Values from experiment

- K2PdCl4 (K2PtCl4 type, P4/mmm, 7 atoms per cell): volume of the conventional unit cell (lab-measured) 203.8 Å³
- Ni3Ti (DO24, P63/mmc, Z = 4): volume of the conventional unit cell (lab-measured) 188.1 Å³
- AuBr (P42/ncm, 8 atoms per cell, diffraction): volume of the conventional unit cell (lab-measured) 224.2 Å³
- Cs2MoCl6 (K2PtCl6 type, Fm-3m, 36 atoms per cell, X-ray powder diffraction): volume of the conventional unit cell (lab-measured) 1083 Å³
- Mn3Si (Fm-3m, 16 atoms per cell, diffraction): volume of the conventional unit cell (lab-measured) 187.3 Å³
- PrB6 (cubic, Pm-3m, 7 atoms per cell): volume of the conventional unit cell (lab-measured) 70.55 Å³
- Hg (rhombohedral, R-3m, hexagonal axes, 3 atoms per cell): volume of the conventional unit cell (lab-measured) 68.97 Å³
- TaMn2 (C14, P63/mmc, 12 atoms per cell): volume of the conventional unit cell (lab-measured) 163.3 Å³
- Zn3P2 (D5_9, P42/nmc, 40 atoms per cell): volume of the conventional unit cell (lab-measured) 746.4 Å³
- CeRh3 (Cu3Au type, Pm-3m, 4 atoms per cell): volume of the conventional unit cell (lab-measured) 65.11 Å³
- Ni2MnIn (cubic L2_1 austenite, Fm-3m, 16 atoms per cell, powder, 300 K, XRD): volume of the conventional unit cell (lab-measured) 223.5 Å³
- MnP3O9 (Pccn, 52 atoms per cell, diffraction): volume of the conventional unit cell (lab-measured) 658.5 Å³
- Ba3CaIr2O9 (P-3m1, Z = 1, polycrystal, powder X-ray diffraction): volume of the conventional unit cell (lab-measured) 210.9 Å³
- N2H14ZnC6O2I4 (P-1, 58 atoms per cell, 293 K, diffraction): volume of the conventional unit cell (lab-measured) 857.1 Å³
- PrRu4Sb12 (Im-3, Z = 2, single crystal): volume of the conventional unit cell (lab-measured) 796.6 Å³
- Ti2O3 (corundum, R-3c, hexagonal axes, Z = 6): volume of the conventional unit cell (lab-measured) 312.5 Å³
- AlAsO4 (P3121, Z = 3, 293 K, diffraction): volume of the conventional unit cell (lab-measured) 245.4 Å³
- FeCO3 (siderite, R-3c, hexagonal axes, Z = 6): volume of the conventional unit cell (lab-measured) 291.5 Å³
- CuRh2Se4 (spinel, Fd-3m, 56 atoms per cell): volume of the conventional unit cell (lab-measured) 1081 Å³
- Mn2Sn (filled NiAs (B8) type, P63/mmc, 6 atoms per cell, Sn-saturated at 450 C, off-stoichiometric, X-ray diffraction): volume of the conventional unit cell (lab-measured) 90.12 Å³
- Ba5P3ClO12 (P63/m, 42 atoms per cell, diffraction): volume of the conventional unit cell (lab-measured) 700.8 Å³
- KCaAl2F9 (orthorhombic tungsten bronze-type, C2221, 156 atoms per cell, 298 K, powder XRD Rietveld refinement): volume of the conventional unit cell (lab-measured) 1994 Å³
- Mn3GaC (cubic perovskite, Pm-3m, Z = 1, X-ray diffraction): volume of the conventional unit cell (lab-measured) 59.23 Å³
- TlEuS2 (alpha-NaFeO2 type, R-3m, hexagonal axes, 12 atoms per cell): volume of the conventional unit cell (lab-measured) 328.4 Å³